First-principles data

At the r2SCAN meta-GGA level, orthorhombic GaSCl in Pca2$_1$, no. 29 shows an ion-clamped dielectric constant of 4.05.
According to HSE06 hybrid DFT, monoclinic MgAl$_2$Te$_2$Se$_2$ in C2, no. 5 has an ion-clamped dielectric constant of 5.66, a refr. index of 2.38, a Δn of 0.015, a below-gap reflectance of 0.167 and an optical polarizability of 29.1 Å³ per formula unit.
According to r2SCAN meta-GGA, hexagonal Y$_2$Ge$_3$O$_9$ in P6$_3$/m, no. 176 has an ion-clamped dielectric constant of 3.16, a minimum optical phonon frequency at q = 0 of 37 1/cm and a highest Γ-point phonon frequency including LO–TO splitting of 956 1/cm.
According to HSE06 hybrid DFT, SrGa2Sb2O7 in R32 has an ion-clamped dielectric constant of 3.29, a refr. index of 1.81, a Δn of 0.141, a below-gap reflectance of 0.084 and an optical polarizability of 21.0 Å³ per formula unit.
According to r2SCAN meta-GGA, Li2Ga2GeS6 in Fdd2 has an ion-clamped dielectric constant of 4.65, a lattice contribution to the static dielectric constant of 4.64, a refr. index of 2.16, a Δn of 0.071, a below-gap reflectance of 0.134 and an optical polarizability of 31.4 Å³ per formula unit.
At the HSE06 hybrid DFT level, monoclinic Sr$_2$CoO$_3$Cl in P2$_1$/m, no. 11 shows an ion-clamped dielectric constant of 4.24, a refr. index of 2.06, a Δn of 0.168, a below-gap reflectance of 0.120 and an optical polarizability of 13.6 Å³ per formula unit.
According to r2SCAN meta-GGA, monoclinic dicalcium diphosphate in C2/m, no. 12 has an ion-clamped dielectric constant of 2.64, a lattice contribution to the static dielectric constant of 4.55, a refr. index of 1.62, a Δn of 0.029, a below-gap reflectance of 0.057 and an optical polarizability of 12.1 Å³ per formula unit. Measurements on Ca2P2O7 (phase not stated) find a refractive index of 1.585 (at 589 nm).
According to PBE0, MgO in Fm-3m has an ion-clamped dielectric constant of 2.95. Measurements on it find an electronic permittivity of 2.964 (cubic).
According to HSE06 hybrid DFT, PbZr3O8 in I-42m has an ion-clamped dielectric constant of 5.01, a refr. index of 2.24, a Δn of 0.132, a below-gap reflectance of 0.146 and an optical polarizability of 19.2 Å³ per formula unit.
According to HSE06 hybrid DFT, tetragonal La$_4$Si$_2$O$_7$Se$_3$ in I4$_1$/amd, no. 141 has an ion-clamped dielectric constant of 4.92, a refr. index of 2.22, a Δn of 0.021, a below-gap reflectance of 0.143 and an optical polarizability of 37.8 Å³ per formula unit.
At the HSE06 hybrid DFT level, monazite-type anhydrous calcium sulfate shows an ion-clamped dielectric constant of 2.64, a refr. index of 1.62, a Δn of 0.038, a below-gap reflectance of 0.057 and an optical polarizability of 6.01 Å³ per formula unit. In the lab, CaSO4 (anhydrite, Cmcm) shows an electronic permittivity of 2.5 (polycrystal, optical frequencies), a refractive index of 1.575 and a size of the birefringence of 0.044 (at 589 nm).
At the r2SCAN meta-GGA level, tetragonal germanium disulphide in P4$_2$/nmc, no. 137 shows an ion-clamped dielectric constant of 5.44.
At the r2SCAN meta-GGA level, triclinic NaLiB$_2$N$_2$H$_{10}$ in P$\bar{1}$, no. 2 shows an ion-clamped dielectric constant of 2.37, a lattice contribution to the static dielectric constant of 2.22, a refr. index of 1.54, a Δn of 0.027, a below-gap reflectance of 0.045 and an optical polarizability of 10.4 Å³ per formula unit.
According to HSE06 hybrid DFT, hexagonal zinc thioindate in P6$_3$mc, no. 186 has an ion-clamped dielectric constant of 6.20, a refr. index of 2.49, a Δn of 0.044, a below-gap reflectance of 0.182 and an optical polarizability of 24.1 Å³ per formula unit. As measured, ZnIn2S4 (R3m) has a refractive index of 2.5 (single crystal, at 480 nm, interference fringes at 10 micrometre wavelength). As measured, ZnIn2S4 (layered) has an electronic permittivity of 6 (in the basal plane, 300 K, infrared).
According to r2SCAN meta-GGA, Ho3CuSiS7 in P63 has an ion-clamped dielectric constant of 6.90, a lattice contribution to the static dielectric constant of 8.34, a refr. index of 2.63, a Δn of 0.057, a below-gap reflectance of 0.201 and an optical polarizability of 37.5 Å³ per formula unit.
At the r2SCAN+U and HSE06 level, monoclinic Ba$_2$Co(OH)$_6$ in P2$_1$/c, no. 14 shows an ion-clamped dielectric constant of 3.00, a lattice contribution to the static dielectric constant of 9.66, a refr. index of 1.73, a Δn of 0.012, a below-gap reflectance of 0.072 and an optical polarizability of 15.3 Å³ per formula unit.
At the HSE06 hybrid DFT level, monoclinic GeAsP in C2, no. 5 shows an ion-clamped dielectric constant of 8.36, a refr. index of 2.89, a Δn of 0.250, a below-gap reflectance of 0.236 and an optical polarizability of 12.9 Å³ per formula unit.
At the HSE06 hybrid DFT level, monoclinic Mn$_2$VSbO$_6$ in P2$_1$/c, no. 14 shows an ion-clamped dielectric constant of 4.48, a refr. index of 2.12, a Δn of 0.047, a below-gap reflectance of 0.128 and an optical polarizability of 13.9 Å³ per formula unit.
At the r2SCAN meta-GGA level, Ta2NiRuSn2 in I-42d shows an ion-clamped dielectric constant of 21.3, a lattice contribution to the static dielectric constant of 9.07, a refr. index of 4.62, a Δn of 0.005, a below-gap reflectance of 0.415 and an optical polarizability of 23.3 Å³ per formula unit.
At the r2SCAN meta-GGA level, tetragonal Sm$_2$Bi$_2$Ti$_3$O$_{12}$ in I4/mmm, no. 139 (remark: has imaginary modes) shows an ion-clamped dielectric constant of 5.82, a refr. index of 2.41, a Δn of 0.077, a below-gap reflectance of 0.171, an optical polarizability of 34.6 Å³ per formula unit and a max. polar LO freq. of 839 1/cm.
According to r2SCAN and r2SCAN+rVV10, gamma′-gallium monoselenide has an ion-clamped dielectric constant of 6.84, a lattice contribution to the static dielectric constant of 2.21, a refr. index of 2.61, a Δn of 0.304, a below-gap reflectance of 0.200 and an optical polarizability of 7.76 Å³ per formula unit. Measurements on GaSe (phase not stated) find an electronic permittivity of 7.443 (high frequency), a refractive index of 2.6 (mid-infrared) and a size of the birefringence of 0.373 (single crystal, negative uniaxial).
At the r2SCAN+U and HSE06 level, trigonal LaNiIrO$_6$ in P312, no. 149 shows an ion-clamped dielectric constant of 6.79, a lattice contribution to the static dielectric constant of 15.7, a refr. index of 2.61, a Δn of 0.522, a below-gap reflectance of 0.198 and an optical polarizability of 18.4 Å³ per formula unit.
According to r2SCAN and HSE06, orthorhombic Sr$_2$CuF$_6$ in Cmce, no. 64 has an ion-clamped dielectric constant of 2.17, a lattice contribution to the static dielectric constant of 4.22, a refr. index of 1.47, a Δn of 0.016, a below-gap reflectance of 0.037 and an optical polarizability of 9.01 Å³ per formula unit.
According to HSE06 hybrid DFT, Cs3NpO4(OH)2·3H2O in C2/c has an ion-clamped dielectric constant of 2.63, a refr. index of 1.62, a Δn of 0.074, a below-gap reflectance of 0.056 and an optical polarizability of 24.4 Å³ per formula unit.